Computed values

According to DFT-r2SCAN, YNb₂Pd₉ (I4/mmm) has a B0 of 178 GPa. At the DFT-r2SCAN level, Mn₂Pt₅Ga (Cmmm) shows a B0 of 208 GPa. At the r2SCAN+rVV10 level, C₄H₇NO₆P₂S₂ (P1̄) shows a B0 of 27 GPa. According to DFT-r2SCAN, FeB-type YNi (Pnma) has a B0 of 82 GPa. According to r2SCAN+rVV10, Ca₂PrZn (I4/mmm) has a B0 of 30 GPa. At the r2SCAN+U level, Ca2MnPtO6 (C2/m) shows a B0 of 183 GPa. According to MACE-MPA-0 (machine-learned potential), TaMoSi (Cmcm) has a B0 of 248 GPa. According to DFT-r2SCAN, MgAlIrS4 (Imma) has a B0 of 104 GPa. According to DFT-PBEsol, BaAuCu (P6̄m2) has a B0 of 52 GPa. According to DFT-r2SCAN, ordered Sr₀.₅Ca₀.₅Au₂ (Immm) has a B0 of 63 GPa. At the DFT-r2SCAN level, Ba7In4HfTa4O24 (R3m) shows a B0 of 164 GPa. According to PET-MAD-S 1.6 (machine-learned potential), Sc2Zr2Si3GeAs4 (Fmm2) has a B0 of 94 GPa. At the DFT-r2SCAN level, Ba8In8O19 (Cm) shows a B0 of 96 GPa. At the DFT-r2SCAN level, GaAsO4 (P21/c) shows a B0 of 221 GPa. According to DFT-r2SCAN, CaBi(BO₃)₂ (R3̄) has a B0 of 105 GPa. According to DFT-r2SCAN, Zr₃Nb₂Sn₂Si (Ima2) has a B0 of 137 GPa. At the DFT-r2SCAN level, ScZr₂Zn₃ (P4/mmm) shows a B0 of 102 GPa. According to DFT-r2SCAN, V3PN (Cmcm) has a B0 of 248 GPa. According to DFT-r2SCAN, ErAl₂ (Fd3̄m) has a B0 of 89 GPa. At the DFT-r2SCAN level, HgGa₄Sb₄Te (Cm) shows a B0 of 50 GPa. At the DFT-r2SCAN level, NaPbLaSn(P₂S₆)₂ (P1) shows a B0 of 29 GPa. According to DFT-r2SCAN, Sc4MgZn5 (P4/mmm) has a B0 of 76 GPa. According to DFT-HSE06, KAsS₂ (P3̄m1) has a B0 of 49 GPa. According to PET-OMat-S (machine-learned potential), ordered Ba₀.₅Sr₀.₅Cu₂ (Immm) has a B0 of 42 GPa. At the DFT-r2SCAN level, Sr₆Pd₅O₁₅ (C2) shows a B0 of 99 GPa. According to PET-OMat-S (machine-learned potential), Nb₄GaSiN₂ (P6̄m2) has a B0 of 174 GPa. At the DFT-PBEsol level, Sc2ZrFe (Cmcm) shows a B0 of 83 GPa. At the DFT-r2SCAN level, TaNbC (C2/m) shows a B0 of 253 GPa. According to DFT-r2SCAN, orthorhombic SrHfO₃ (Pnma) has a B0 of 167 GPa. According to DFT-r2SCAN, RbAu5 (P6/mmm) has a B0 of 86 GPa. According to DFT-r2SCAN, Ni₅Si₃ (I4cm) has a B0 of 179 GPa. At the rVV10 level, Nb2CAs MAX phase (P63/mmc) shows a B0 of 193 GPa. When it is measured, the bulk modulus is 224 GPa (295 K, synchrotron X-ray diffraction in a diamond anvil cell to 41 GPa).